{"compound": "γ-P3N5", "space_group": "Imm2, #44", "system": "uniaxial strain ∥ [100]: -2%", "method": "PBEsol on HSE06 bands with spin–orbit coupling", "remark": "doubtful", "isotropically averaged electron mobility μe at 300 K [cm2/V·s]": 41.03, "electron mobility along the stress direction at 300 K [cm2/V·s]": 55.03, "average electron mobility perpendicular to the stress at 300 K [cm2/V·s]": 34.02, "orientation-averaged mobility of holes at 300 K [cm2/V·s]": 35.74, "average μh normal to the stress axis at 300 K [cm2/V·s]": 44.77}
{"compound": "ZnGeN2", "space_group": "I-42d", "method": "PBEsol on HSE06 bands with spin–orbit coupling", "isotropically averaged electron mobility μe at 300 K [cm2/V·s]": 1121, "in-plane (basal) electron mobility at 300 K [cm2/V·s]": 1086, "electron mobility (∥ c, 300 K) [cm2/V·s]": 1190, "300 K electron mobility averaged within the strain plane [cm2/V·s]": 1086, "out-of-plane electron mobility at 300 K under in-plane strain [cm2/V·s]": 1190, "orientation-averaged mobility of holes at 300 K [cm2/V·s]": 96.16, "observed": "ZnGeN2 (alloy, P63mc): electron mobility = 17 cm²/(V s) (film, 295 K, Hall mobility, Hall effect); ZnGeN2 (phase not stated): electron mobility = 17 cm²/(V s) (298 K, Hall mobility, highest among MOCVD films on sapphire, unintentional n-type 2e18-2e19 cm-3)"}
{"compound": "ScAlN2", "space_group": "R-3m, #166", "system": "pressurized to 8 GPa", "method": "PBEsol on HSE06 bands with spin–orbit coupling", "isotropically averaged electron mobility μe at 300 K [cm2/V·s]": 616.2, "in-plane (basal) electron mobility at 300 K [cm2/V·s]": 599.8, "electron mobility (∥ c, 300 K) [cm2/V·s]": 649.0, "orientation-averaged mobility of holes at 300 K [cm2/V·s]": 401.8, "μh (⊥ c, 300 K) [cm2/V·s]": 230.5, "300 K hole mobility along the crystallographic c axis [cm2/V·s]": 744.4}
{"compound": "TiIrMgAl", "space_group": "F-43m", "method": "PBEsol on HSE06 bands with spin–orbit coupling", "isotropically averaged electron mobility μe at 300 K [cm2/V·s]": 10.77, "orientation-averaged mobility of holes at 300 K [cm2/V·s]": 73.31}